Calculated properties

At the HSEsol level, cubic ZrN (-2.4% uniaxial strain along [001]) shows a volume of 11.5 Å³/atom. When unstrained ZrN (Fm-3m) is measured, the volume is 11.99 Å³/atom (diffraction).
According to r²SCAN+rVV10, C20H20AsF6O4S12 in #2 has a volume of 11.7 Å³/atom. Experiment gives it a volume of 12.47 Å³/atom (293 K, diffraction).
According to DFT (r2SCAN), Ni2 Pt4 Sc1 Ta1 in #25 has a volume of 14.7 Å³/atom.
According to DFT (r2SCAN), Co1 Fe2 Pd1 in #225 has a volume of 12.8 Å³/atom.